Simulation summary

According to GW (G0W0 from r2SCAN), ordered ZnSiAs₀.₅P₁.₅ (C2, No. 5) has a calculated minimum direct band gap of 2.04 eV, a quasi-particle pole strength at the valence band top of 0.78, a quasiparticle renormalization factor Z at the CBM of 0.80, a calculated E_g (with SOC) of 2.03 eV and a calculated spin-orbit-corrected direct band-gap energy of 2.03 eV. According to DFT (r2SCAN), Ga₂La₃Rh₄ (C2/m, No. 12) has a V_zz(Ga) of 8.53 ×10²¹ V/m², a quadrupole asymmetry parameter for gallium of 0.31, a Ga quadrupolar coupling constant C_Q (absolute value) of 35.3 MHz and a highest Ga NQR frequency of 17.9 MHz. According to hybrid DFT (HSE06), half-Heusler TiPtGe (F-43m) has a softest optical mode frequency at q = 0 (negative if unstable) of 204.1 cm-1. At the DFT (r2SCAN) level, CaNb₂O₆ (Pbam, No. 55) shows a 4d-projected electron count per Nb site in the occupied bands of 2.5, an occupied Nb 4d band centre relative to the VBM of -3.69 eV, a 2p-projected electron count per O site in the occupied bands of 4.9 and an occupied O 2p band centre relative to the VBM of -2.26 eV. According to DFT (r2SCAN), Cu substituting for Ge in Sc2CoAl4Ge2 (I4/mmm) (1 in 8) has a N(E) within ~0.4 eV of E_F of 0.337 states/eV per atom. According to DFT (r2SCAN), Y2RuPdGa4 (Amm2) has an interband ε_2 at 0.5 eV of 88, an interband ε_2 at 0.75 eV of 34, an interband ε_2 at 1 eV of 27, an interband ε_2 at 1.25 eV of 25, an interband ε_2 at 1.5 eV of 22 and an interband ε_2 at 2 eV of 16. According to HSEsol, ordered Ba₀.₇₅Sr₀.₂₅Se₀.₂₅Te₀.₇₅ (Amm2, No. 38) has a directional harmonic mean hole mass ⟨1/m_h*⟩⁻¹ of 0.400 m_e. According to DFT (r2SCAN), BaCsO₄Pu (I4mm, No. 107) has a formation energy per atom of -2.83 eV per atom. According to r2SCAN+rVV10, non-crystalline Al₂O₃-La₂O₃-SrO (molar ratio 61.4:14:24.6) (remark: a learned potential made the glass) has a material density of 3.911 g/cm³, a modulus of elasticity in tension of 90.476 GPa, an avg. CN of cations of 5.048, an average nearest-neighbor bond length of 2.099 Å and an energy of formation of -3.337 eV per atom. According to DFT (PBEsol), a neutral missing chlorine atom (site 2 of 3) in Cl₃CuRb (C2/c, No. 15) (supercell size: 40 atoms) has a calculated widest gap in the density of states around E_F of 2.647 eV. At the DFT (r2SCAN) level, Ga₃Hf₃Ru (Cmcm, No. 63) shows a L* value of 76, an a* of 3, a b* value of 6 and a CIELAB chroma C* of 7. According to r2SCAN, at 300 K with vibrations, chalcopyrite AlCuS₂ (I-42d, No. 122) has a r2SCAN volume at 300 K including vibrational effects of 18.55 Å³ per atom. Experimentally, AlCuS2 (I-42d) has a volume of 18.38 Å³/atom (diffraction). According to r2SCAN+U, Ca₂CrO₆Ru (C2/m, No. 12) has a V_zz(Ca) of -2.50 ×10²¹ V/m², a quadrupole asymmetry parameter for calcium of 0.45, a Ca quadrupolar coupling constant C_Q (absolute value) of 2.46 MHz, a highest Ca NQR frequency of 0.517 MHz, a V_zz(Cr) of 0.30 ×10²¹ V/m² and a quadrupole asymmetry parameter for chromium of 0.89. At the r2SCAN+U level, BiMnVO5 (P-1) (at 300 K) shows a third-order anharmonic force in classically sampled thermal configurations as a percent of the harmonic force of 15, a % of heat-carrying phonon scattering from 4ph processes of 7 and a wave-like tunneling share of κ_L in percent of 10. At the r2SCAN+rVV10 level, CsI₆PbY (P312, No. 149) shows a V_zz(Cs) of -0.37 ×10²¹ V/m², a quadrupole asymmetry parameter for cesium of 0.00, a Cs quadrupolar coupling constant C_Q (absolute value) of 0.031 MHz, a highest Cs NQR frequency of 0.007 MHz, a V_zz(Pb) of -1.02 ×10²¹ V/m² and a quadrupole asymmetry parameter for lead of 0.00. According to hybrid DFT (HSE06), Ca3GeTe4 (R3m) has a calculated band gap E_g of 1.49 eV.